DFT results

ammoniated mercury (Hg(NH<sub>2</sub>)Cl) in No. 51 by HSE06 → computed energy band gap 3.8 eV
PbHg2I3Cl3 in R3 by HSE06 → computed energy band gap 1.5 eV
Cr1 P1 Se3 in No. 43 by PBE → computed energy band gap 0.5 eV
silicon diarsenide (SiAs<sub>2</sub>) in No. 162 by r2SCAN+rVV10 → computed energy band gap 0.0 eV
Cu2 In5 Li3 O10 in No. 166 by r²SCAN → computed energy band gap 0.8 eV
Zr3TiO8 in Pmm2 by PBEsol → computed energy band gap 2.7 eV
α-lithium gallate in No. 166 by HSE06@PBE → computed energy band gap 5.7 eV; vs measured: LiGaO2 (Pna21): band gap 5.6 eV (powder, optical band gap)
AlB2-type TiB2 in P6/mmm, -4.5% biaxial strain in the (0001) plane by RPBE → computed energy band gap 0.0 eV; vs measured: unstrained TiB2 (P6/mmm): band gap 0 eV (a metal, no gap)